{"formula": "Al2B3N4P", "sg": "Imm2, No. 44", "xc": "r²SCAN", "volume per atom [Å³ per atom]": 8.8}
{"formula": "BaGa2Ge2O8", "sg": "P21/c, No. 14", "xc": "HSE06", "volume per atom [Å³ per atom]": 15.9, "lab value": "volume = 15.61 Å³/atom (diffraction)"}
{"formula": "Ba2CdO2I2", "sg": "C2/m, No. 12", "xc": "r2SCAN+rVV10", "volume per atom [Å³ per atom]": 28.2}
{"formula": "NaBa2AlO4", "sg": "Pnma", "xc": "HSE06", "volume per atom [Å³ per atom]": 17.0}
{"formula": "ZrTaB4", "sg": "P6/mmm, No. 191", "xc": "r²SCAN", "volume per atom [Å³ per atom]": 9.7}
{"formula": "V4Mo3", "sg": "R-3m, No. 166", "xc": "PBEsol", "volume per atom [Å³ per atom]": 13.9}
{"formula": "Ba2NiPtRu2Ge4", "sg": "P-4m2, No. 115", "xc": "r²SCAN", "volume per atom [Å³ per atom]": 21.3}
{"formula": "Sn2TiS2Se4", "sg": "P3m1, No. 156", "xc": "PET-OMAD-S+D3(BJ) (machine-learned potential)", "volume per atom [Å³ per atom]": 21.5}
{"formula": "RhSn2", "sg": "Cmce, No. 64", "xc": "HSE06", "volume per atom [Å³ per atom]": 20.2, "lab value": "RhSn2 (I4/mcm): volume = 19.25 Å³/atom (diffraction)"}
{"formula": "Ga2AlInPAs3", "sg": "Pm, No. 6", "case": "superlattice period 1 + 1", "xc": "r²SCAN", "volume per atom [Å³ per atom]": 23.4}
{"formula": "CuSbS2", "sg": "Pnma, No. 62", "case": "under 3 GPa", "xc": "CHGNet 0.3.0 (machine-learned potential)", "remark": "doubtful: it relaxed to a cell whose proportions differ from the given one's by over 8%", "volume per atom [Å³ per atom]": 19.8, "lab value": "CuSbS2 (Pnma) at ambient pressure: volume = 20.70 Å³/atom (diffraction)"}
{"formula": "ScVO2(SeO3)2", "sg": "P21/c, No. 14", "xc": "r²SCAN", "volume per atom [Å³ per atom]": 13.6, "lab value": "volume = 14.49 Å³/atom (298 K, diffraction)"}